Crystal & Symmetry & System & measured & Functional & Remark & Result \\
\hline
CaEuBi & I4/mmm & - & - & r²SCAN+rVV10 & - & magnetic moment 0.00 μB per atom \\
HfO2 & R-3 & interstitial He & - & r2SCAN meta-GGA & - & change in total magnetization of the cell upon insertion of one He atom 0.00 μB \\
Nb2O3 & C2/c & (110) surface, 8.8 Å film & - & r2SCAN meta-GGA & - & work function 4.12 eV \\
AgGa(SeO4)2 & P-3 & - & - & r2SCAN meta-GGA & - & electron DOS effective mass 0.43 mₑ; N$_{C}$ (300 K) 7.2e+18 per cm³; gap to the next-higher conduction band 1.86 eV; hole effective mass m$_{h}$* 7.0 mₑ; valence band DOS mass 25 mₑ; valence band effective density of states N$_{v}$ at 300 K 3.2e+21 per cm³ \\
tetragonal TaV$_{2}$Co$_{5}$ & I4/mmm, #139 & - & - & r2SCAN meta-GGA & - & absorptive part ε$_{2}$ of the interband dielectric function averaged from 800 to 2500 nm 30 \\
monoclinic Sc$_{5}$SnTe$_{5}$ & C2/m, #12 & - & - & r2SCAN meta-GGA & - & bulk modulus K 55 GPa \\
TeO$_{2}$(100) [P4$_{1}$2$_{1}$2] with a ThTe(100) [Pm$\bar{3}$m] overlayer & - & - & - & r²SCAN+rVV10 & this method failed a lab check: work of separation & work of separation W$_{sep}$ 0.23 J m-2 \\
NiPt3 & P4/mmm & - & - & r2SCAN meta-GGA & - & phonon contribution to the Helmholtz free energy (T = 50 K) 25 meV/atom; phonon contribution to the Helmholtz free energy (T = 100 K) 21 meV/atom; phonon contribution to the Helmholtz free energy (T = 200 K) -2 meV/atom; phonon contribution to the Helmholtz free energy (T = 298 K) -35 meV/atom; phonon contribution to the Helmholtz free energy (T = 600 K) -182 meV/atom; phonon contribution to the Helmholtz free energy (T = 1000 K) -436 meV/atom \\
PrB$_{6}$(111) [Pm$\bar{3}$m] on a KMnF$_{3}$(111) [Pm$\bar{3}$m] substrate & - & - & - & r²SCAN+rVV10 with HSE06 band edges & this method failed a lab check: a barrier's change between two metals on one substrate; 4f levels left out & n-type SBH 3.12 eV; p-type SBH 1.95 eV \\
monoclinic Ba$_{2}$Ti$_{6}$O$_{13}$(20$\bar{1}$) surface & C2/m, #12 & - & - & r2SCAN meta-GGA & - & r2SCAN molecular adsorption energy of N$_{2}$ -0.55 eV \\
trigonal ZrSSe & P3m1, #156 & +1% (0001) biaxial strain & unstrained ZrSSe (alloy, P-3m1): band gap 1.32 eV (optical absorption) & MS1 & - & calculated electronic band gap 0.99 eV \\
monoclinic Ac$_{4}$N$_{2}$Te$_{2}$S & C2/m, #12 & - & - & r²SCAN+rVV10 & - & calculated direct band gap with SOC 1.00 eV \\
orthorhombic Mg$_{2}$NbIr$_{2}$ & Cmmm, #65 & - & - & r2SCAN meta-GGA & - & L* 82; colour parameter a* 0.00; yellowness (b*) 0.00; chroma (C*$_{ab}$) 1 \\
monoclinic Sr$_{2}$GaSbO$_{6}$(11$\bar{1}$) surface & C2/m, #12 & - & - & r²SCAN+rVV10 & from the mean of two faces 2.1 eV apart; about 2.1 eV more on a face of like energy & surface χ (semilocal DFT) 3.00 eV; surface semilocal ionization energy 5.32 eV \\
rhombohedral Hf$_{15}$MoC$_{16}$ & R$\bar{3}$m, #166 & - & - & r2SCAN meta-GGA & - & average volume per atom 12.3 A^3/atom \\
monoclinic ZnBe$_{2}$Se$_{3}$ & Cc, #9 & selenium monovacancy, 4a (0.14, 0.1, 0.39) & - & DD-RSH-CAM & further charges may be stable & (2+/0) defect level above the top of the valence band 1.69 eV; (2+/0) defect level below the bottom of the conduction band 2.29 eV; (0/2−) defect level above the top of the valence band 3.37 eV; (0/2−) defect level below the bottom of the conduction band 0.61 eV \\